Computed values

Compound	Space group	System	Method	Volume [Å³ per atom]	experimental value
LiNO3·H2O	Imm2	-	vdW-DF3-opt2	9.4	-
orthorhombic CuSnF7	Imma	-	DFT (r2SCAN)	14.5	-
hexagonal Li6PCl3	P-6m2	-	DFT (r2SCAN)	18.2	-
monoclinic NaZnInTe3	Cc	-	DFT (r2SCAN)	35.0	-
rhombohedral Li2TaVO6	R3	-	DFT (r2SCAN)	9.9	-
hexagonal B2NP	P-6m2	at 1 GPa	r2SCAN+D3(BJ)	12.7	-
3R-tungsten(IV) sulfide	-	-	r2SCAN+rVV10	18.1	volume 17.74 Å³/atom (diffraction)
trigonal ordered Si0.5Ge0.5	P-3m1	-	DFT-PBEsol	21.3	-
geikielite (magnesium titanium trioxide)	-	-	DFT-PBE	10.5	volume 10.25 Å³/atom (diffraction)
trigonal SrGaGeH	P3m1	+1% biaxial strain in the (0001) plane	PET-OMAD-S+D3(BJ) (machine-learned potential)	17.8	-
orthorhombic La2NiPd	Amm2	no spin	DFT (r2SCAN)	24.3	-
trigonal LiPd2CuH	P3m1	-	DFT (r2SCAN)	11.5	-
ZnO	F-43m	-1% biaxial strain in the (001) plane	Tersoff (force field)	11.7	unstrained ZnO (P63mc): volume 11.90 Å³/atom (298 K, diffraction)
LaCrTeO6	P-31c	+2.25% uniaxial strain along [11-20]	MACE-MPA-0 (machine-learned potential)	13.8	-
orthorhombic Rb2AgAuF8	Fmmm	-	DFT (r2SCAN)	18.6	-
calcite (calcium carbonate)	-	-	PBE+D3	12.5	volume 12.26 Å³/atom (diffraction)